Task: estimate the r2SCAN result for the Cu₂Gd₂As₃O(103) surface (space group P2₁/m, no. 11).
Answer: surface energy 1.0 J/m2

Q: What does r2SCAN give for PtCaAs (space group I4₁md, no. 109)?
A: The interband imaginary permittivity ε″ at 0.5 eV is 48, the interband imaginary permittivity ε″ at 0.75 eV is 17, the interband imaginary permittivity ε″ at 1 eV is 14, the interband imaginary permittivity ε″ at 1.25 eV is 15, the interband imaginary permittivity ε″ at 1.5 eV is 11 and the interband imaginary permittivity ε″ at 2 eV is 15.

Task: estimate the r2SCAN result for InGa2AlP4 (space group I-4) (remark: without LO-TO splitting).
Answer: maximum zone-center phonon frequency (no LO-TO splitting) 423 cm^-1

Task: estimate the r2SCAN result for SnV₆Si (space group Pm3̄, no. 200).
Answer: 3d-projected electron count per V site in the occupied bands 4.0, band center ε_3d − EF of occupied V states -1.44 eV, 5s-projected electron count per Sn site in the occupied bands 1.3, band center ε_5s − EF of occupied Sn states -8.67 eV, 5p-projected electron count per Sn site in the occupied bands 3.2 and band center ε_5p − EF of occupied Sn states -3.45 eV

Task: estimate the r2SCAN with HSE06 band edges result for S on P's site in ZnSnP14 (space group Pnma) (site 8d at 0.14 0.05 0.12).
Answer: PL FWHM (300 K, hole capture, initial charge 0) 0.43 eV

Task: estimate the r2SCAN result for Sn₂Ga₂Ba (space group I4/mmm, no. 139).
Answer: mean ε2 over 800–2500 nm (interband only, no Drude term) 13

Q: What does r2SCAN+rVV10 give for Ag2SiTe3 (space group Imm2)?
A: The formation energy is 0.0 eV per atom.

Task: estimate the r2SCAN result for a random alloy of Al0.25Pd0.75F3 (space group R-3c).
Answer: mean Al–F NN distance 1.82 Å and mean Pd–F NN distance 2.02 Å

Task: estimate the r2SCAN result for In₂Sc₆O (space group Fm3̄m, no. 225).
Answer: interband imaginary permittivity ε″ at 0.5 eV 34, interband imaginary permittivity ε″ at 0.75 eV 32, interband imaginary permittivity ε″ at 1 eV 21, interband imaginary permittivity ε″ at 1.25 eV 26, interband imaginary permittivity ε″ at 1.5 eV 23 and interband imaginary permittivity ε″ at 2 eV 18

Q: What does r2SCAN give for Sr2SnO4 (space group P21/m) (at 4 GPa)?
A: The theoretical band gap is 3.3 eV.
When Sr2SnO4 (Cmce) at ambient pressure is measured, the optical gap is 4.6 eV (roughly, at an unstated temperature, by optical absorption).

Task: estimate the r2SCAN result for AlCu₂BiS₄ (space group I4̄2m, no. 121).
Answer: E_above_hull 71 meV atom⁻¹, E_coh 3.78 eV per atom, mass density 4.85 g/cm3 and E_form (SOC) -0.563 eV per atom

Q: What does r2SCAN with HSE06 band edges give for the Al_Si defect in lutetium disilicate (Lu₂Si₂O₇) (space group C2/m, no. 12)?
A: The no. of unpaired e⁻ (charge +2) is 1, the no. of unpaired e⁻ (charge +1) is 0.00, the no. of unpaired e⁻ (charge 0) is 1 and the no. of unpaired e⁻ (charge -1) is 0.00.

Q: What does r2SCAN give for chalcopyrite AlGaN₂?
A: The E_above_hull is 14 meV atom⁻¹, the E_coh is 5.13 eV per atom and the mass density is 4.75 g/cm3.

Q: What does r2SCAN+rVV10 give for OsAc₃Br₃ (space group P2₁/m, no. 11)?
A: The N_6d(EF) of Ac in states/(eV·Ac atom) is 0.084, the N_5f(EF) of Ac in states/(eV·Ac atom) is 0.009, the N_5d(EF) of Os in states/(eV·Os atom) is 0.016 and the N_4p(EF) of Br in states/(eV·Br atom) is 0.005.

Task: estimate the PBEsol result for ZnAgSbO₄ (space group I4̄, no. 82).
Answer: formation energy -1.0 eV per atom

Q: What does PBEsol give for LaLiSTe (space group P3m1, no. 156) (remark: doubtful: two programs disagree under PBEsol)?
A: The effective mass of electrons is 0.85 m₀.

Q: What does r2SCAN give for Rh₆Pd₃₀Te₂₃ (space group P1, no. 1)?
A: The mass density is 8.88 g/cm3, the energy relative to competing phases is 49 meV atom⁻¹, the E_coh is 3.86 eV per atom and the DOS(EF) is 0.44 per eV per atom.

Task: estimate the HSE06 result for InTeO₃F (space group P2₁/c, no. 14).
Answer: theoretical monolayer band gap 5.08 eV

Q: What does r2SCAN+rVV10 give for chromium thiochloride (CrSCl) (space group Pmmn, no. 59)?
A: The interlayer sliding barrier is 6.01 meV Å⁻².

Q: What does HSE06 give for CrV₃Se₈ (space group R3̄m, no. 166) (remark: doubtful: the cells may be in different spin or electronic states, so their differences needn't come from the stated change)?
A: The magnetization M is 0.5 μB per atom.

Q: What does r2SCAN+rVV10 give for Tb₂SmCs₃Te₆ (space group C2/m, no. 12)?
A: The cell volume per atom is 39 Å³/atom.

Task: estimate the r2SCAN result for V4CrSi3 (space group I4/mcm).
Answer: mean Bader atomic volume of vanadium 10.4 Å^3, mean Bader atomic volume of chromium 11.2 Å^3 and mean Bader atomic volume of silicon 16.2 Å^3

Task: estimate the r2SCAN+U+rVV10 result for CoK₂Br₆ (space group R3̄m, no. 166).
Answer: 3p-projected electron count per K site in the occupied bands 6.0, band center ε_3p − EF of occupied K states -12.32 eV, 3d-projected electron count per Co site in the occupied bands 7.3, band center ε_3d − EF of occupied Co states -3.65 eV, 4p-projected electron count per Br site in the occupied bands 5.4 and band center ε_4p − EF of occupied Br states -1.72 eV

Q: What does r2SCAN give for FeMnCsCl₆ (space group P3̄1m, no. 162)?
A: The cell volume per atom is 31 Å³/atom.

Q: What does DD-RSH-CAM give for the N_O defect in Ruddlesden-Popper Al₂La₂SrO₇ (Wyck. 4e, frac. coords [0, 0, 0.3]) (remark: further charges may be stable)?
A: The (0/3+) transition level above the valence band is 2.04 eV, the (0/3+) transition level below the conduction band is 3.59 eV, the (1-/0) acceptor level above the valence band is 2.81 eV and the (1-/0) acceptor level below the conduction band is 2.82 eV.

Q: What does r2SCAN give for AlAu₆La (space group P4/mmm, no. 123)?
A: The worst-axis resistivity scaling figure of merit ρ0 × λ is 29.9 ×10⁻¹⁶ Ω m².

Task: estimate the r2SCAN result for Ti-umbite (K₂TiSi₃O₉·H₂O).
Answer: hole effective mass along the a axis 7.8 m₀, hole effective mass along the b axis 35 m₀ and hole eff. mass (c direction) 37 m₀

Task: estimate the r2SCAN+rVV10 result for melt-quenched amorphous Ge₃₂Sb₂₇Te₄₁ (remark: a learned potential made the glass; this method failed its lab check; its conductivities tend to be low).
Answer: AF thermal conductivity at 100 K 0.144 W/m-K, AF thermal conductivity at 150 K 0.149 W/m-K, AF thermal conductivity at 200 K 0.152 W/m-K, AF thermal conductivity at 250 K 0.153 W/m-K, AF thermal conductivity at 400 K 0.154 W/m-K and AF thermal conductivity at 500 K 0.154 W/m-K

Q: What does r2SCAN+rVV10 give for N₂H₈P₂O₆F₂ (space group C2/c, no. 15)?
A: The theoretical smallest direct band-gap energy Eg,dir is 6.48 eV.

Q: What does r2SCAN give for PtNiFe₆ (space group P4/mmm, no. 123)?
A: The cell volume per atom is 12 Å³/atom.

Q: What does r2SCAN give for Al on Sc's site next to N on O's site in cubic Sc2O3 (space group Ia-3)?
A: The (0/2+) transition level above the valence band is 1.24 eV and the (1-/0) acceptor level above the valence band is 1.72 eV.

Task: estimate the r2SCAN result for RuBiS (space group P2₁/c, no. 14).
Answer: incompressibility 126 GPa